formula	symmetry	system	theory	remark	result	experiment
LuGeF7	P21/c	-	r2SCAN, of the electrons alone, at long wavelengths	-	index of refraction (n) 1.495; optical birefringence 0.007	-
Li₄ZrNbN₄	#10	-	r2SCAN	-	crystallographic density D_x 4.59 g/cc; cohesion energy 4.88 eV/atom; D(E_F) 0.21 per eV per atom	-
rock-salt TaC	-	-	LDA	doubtful: it includes the strain energy of another functional's geometry	E_form -0.69 eV/atom	formation enthalpy -144.1 kJ/mol (compiled thermochemical value)
marcasite-type FeSe₂	#58	+1.2% biaxial strain parallel to (100)	PBEsol	-	frequency of the lowest Γ-point optical mode (negative values denote imaginary frequencies) 149.4 cm^-1; isotropic average of the lattice thermal conductivity tensor at 300 K 27.20 W/mK; mean κ_lat of the monoisotopic crystal at T = 300 K 32.26 W/mK	unstrained FeSe2 (Pnnm): thermal conductivity 7.96 W/(m K) (polycrystal, 99.7% dense, 300 K, less the electrons' part, laser flash)
MgZnO₂	#156	-2% biaxial strain parallel to (0001)	PBEsol on HSE06 bands + SOC	-	300 K electron mobility averaged over x, y and z 180.7 cm²/(V s); mean μ_e in the strained plane at 300 K 191.7 cm²/(V s); electron mobility μ_e normal to the strain plane at 300 K 158.6 cm²/(V s)	-
FePtPd₂Ni₄	#99	neutral Fe_Ni center (next to 4 Ni, 4 Pd and 4 Pt), relative to the pure elements, supercell of 32 atoms	r2SCAN	-	defect formation enthalpy ΔH_f -0.41 eV	-
B2 MgY	-	-	r2SCAN	-	volume per atom 27.8 Å3/atom	volume 27.65 Å³/atom (diffraction)
Ga₂Al₂AsSb₃	#160	uniaxially strained by -2.25% along [0001]	PBEsol	-	m_e* 0.14 m₀	-
SrCaGa₂Si₂	#187	-	r2SCAN	-	E_form -0.54 eV/atom	-
cubic CdF₂	-	-0.8% biaxial strain parallel to (001)	PBEsol	without LO-TO splitting	top zone-centre optical mode 312 cm^-1	unstrained CdF2 (Fm-3m): highest zone-centre phonon 315 cm⁻¹ (300 K, Raman scattering)
Cu2InAlO4	P-3m1	Ge substituting for Al, 1 in 4	WC	-	calculated HOMO-LUMO energy gap ΔE_HL 0.000 eV	-
θ-TaN	#187	uniaxially strained by +1.5% along [0001]	PBEsol	-	average DOS within approximately ±0.2 eV of the Fermi level 0.034 states/eV per atom; strain energy per atom 5.836 meV per atom; uniaxial stress (tension positive) 11.58 GPa	-
Cr₂BPS₆	#11	-	PBE	-	net spin moment 0.00 μ_B/atom	-
MnB₄	#58	double counting: fixed, kelvin: 600	PBEsol+DMFT at 600 K with a fixed double counting	-	minimum of the magnetic-ion character at the VBM and at the CBM (DMFT, 0 if gapless or if the gap is set by a wide band) 0.0 %; site-averaged persistent magnetic moment μ_Mn in DMFT 0.5 μB	-
TiNbCAs	#123	-	PBEsol	-	crystallographic density D_x 6.809 g/cc; mean NN distance 2.377 Å; lattice constant a 3.361 Å; cell parameter along the c axis 4.916 Å; average As-site bond length (6 nearest neighbors) 2.404 Å	-
BiNi₃O₆	#12	-	r2SCAN+rVV10	-	crystallographic density D_x 6.84 g/cc; cohesion energy 4.53 eV/atom	-
LiRhInAl	F-43m	-	r2SCAN	-	maximum phonon frequency ω_max at the Gamma point (no NAC) 391 cm^-1; minimum optical vibrational frequency 162 cm^-1; RMS phonon frequency 237 cm^-1	-
Li₂ZnGa	#216	-	PBEsol	-	minimum eigenvalue of the electron-phonon resistivity tensor ρ_e-ph at 300 K 6.74 uOhm cm; electrical resistivity anisotropy ratio (max/min) 1.00; Ziman resistivity ρ_e-ph at T = 77 K 0.92 uOhm cm; phonon-limited TCR at 300 K 0.38 % per K; electron mean free time in the Drude model at 300 K 13.6 fs; unscreened plasma energy ħω_p calculated with the PBEsol functional 7.32 eV	-
LiN₃	#166	-	HSE06@PBE	-	calculated E_gap 4.89 eV	-
CaAl₂Ga₂	#164	-	optB88-vdW	-	volume per atom 22.5 Å3/atom	CaAl2Ga2 (I4/mmm): volume 20.16 Å³/atom (diffraction)
HfZr₂C₃	#139	-	PBEsol	-	c-axis resistivity–mean free path product 33.38 10⁻¹⁶ Ω m²	-
BiThO	P4/nmm	-	the learned potential PET-MAD, at its own relaxed structure and not DFT's	-	MLIP-relaxed volume 22.15 Å3/atom; ML-potential energy of formation for structures optimised with the same potential -2.365 eV/atom; machine-learned force field energy above the hull of competing phases at MLFF-optimised geometries 30 meV per atom	-
FeCoPt	#44	-	r2SCAN	-	net spin moment 1.80 μ_B/atom	-
Rb2AgInBr6	P21/c	-	r2SCAN+rVV10	-	volume per atom 31.5 Å3/atom	-
Pb3SnSe3Br2	P3m1	-	r2SCAN+rVV10	-	crystallographic density D_x 6.88 g/cc; energy relative to the most stable decomposition products 44 meV per atom; cohesion energy 3.36 eV/atom	-
K₂PdSe₂	#71	-	HSE06	-	net spin moment 0.00 μ_B/atom	-
ZnGaTeCl₃	#12	-	HSE06	-	calculated min. direct gap 3.46 eV	-
CaCo₂O₄	#63	-1.5% biaxial strain parallel to (001)	LDA	-	calculated E_gap 0.00 eV	-
Cs₂PoBr₆	#164	-	r2SCAN+rVV10	-	crystallographic density D_x 4.83 g/cc; energy relative to the most stable decomposition products 22 meV per atom; cohesion energy 2.74 eV/atom	Cs2PoBr6 (face-centered cubic, Fm-3m): density 4.75 g/cm³
Ti2O3F	C2/m	-	r2SCAN+rVV10	-	volume per atom 11.2 Å3/atom	-
Ba5Nb2Pd4	P4/mmm	wavelength: 633, thickness: 10	PBEsol	-	lowest plasma energy ħω_p over all polarisations 1.41 eV; second-highest principal plasma energy divided by the highest 1; optical reflectance for 633 nm light 57 %; −Re(ε)/Im(ε) at a wavelength of 633 nm 0.40; CIE 1976 lightness (L*) 78; red–green coordinate a* 2	-
RuTi	Pm-3m	-	PBEsol	-	volume per atom 14.2 Å3/atom	volume 14.42 Å³/atom (diffraction)